Calculated properties

HSE06 + SOC gives the junction between Si$_{1-x}$Sn$_{x}$ (x = 0.0625) and Si$_{1-x}$Ge$_{x}$ (x = 0.375), (110) orientation, at the in-plane lattice constant of Si an electron barrier from the first layer into the second of 0.151 eV, a hole barrier from the first layer into the second of -0.135 eV, a computed first layer's gap of 0.778 eV and a computed second layer's gap of 0.795 eV.

r2SCAN meta-GGA gives orthorhombic Y$_{2}$Fe$_{4}$Si$_{3}$Ge [Amm2, #38] a lattice constant a of 5.611 Å, a lattice constant b of 5.609 Å, a lattice constant c of 9.526 Å, a density of 6.183 g/cm³, a mean distance to the nearest neighbour of 2.410 Å and a shortest distance from Si to its first shell of neighbours of 2.234 Å.

r2SCAN meta-GGA gives LaMgAu4Zn2 [R-3m] a shear modulus of 28.7 GPa, a Young's modulus of 77.9 GPa, a Poisson ratio of 0.36, a density of 11.5 g/cm³, a hydrostatic bulk modulus of 90.7 GPa and a universal anisotropy index of 1.3.

r2SCAN meta-GGA gives orthorhombic Cs$_{3}$SrPtBi [Pmn2$_{1}$, #31] a shear modulus of 8 GPa and a Young's modulus of 20 GPa.

r2SCAN+U gives monoclinic MnFe(PO$_{4}$)$_{2}$ [P2$_{1}$/m, #11] a bulk over shear modulus of 1.33, a longitudinal sound speed of 5.78 km/s, a transverse sound speed of 3.54 km/s, a mean sound speed of 3.91 km/s, a Debye temperature of 517 K and a minimum lattice thermal conductivity of 1.4 W/(m K).

r2SCAN meta-GGA gives monoclinic dirubidium trimolybdate [C2/c, #15] an elastic constant (C11) of 32.4 GPa, an elastic constant (C12) of 15.7 GPa, an elastic constant (C13) of 22.2 GPa, an elastic constant (C22) of 30.1 GPa, an elastic constant (C23) of 15.4 GPa and an elastic constant (C33) of 46.5 GPa.

HISS gives ZrAl3 [Pm-3m] (at 12 GPa) a volume of 15.5 Å³ per atom. Experiment gives ZrAl3 (I4/mmm) at ambient pressure a volume of 17.26 Å³/atom (diffraction).

r2SCAN meta-GGA gives ZrRhGa5 [P4/mmm] a colour CIELAB (L*) of 77, a colour CIELAB (a*) of 0.00, a colour CIELAB (b*) of 0.00 and a colour CIELAB (C*) of 1.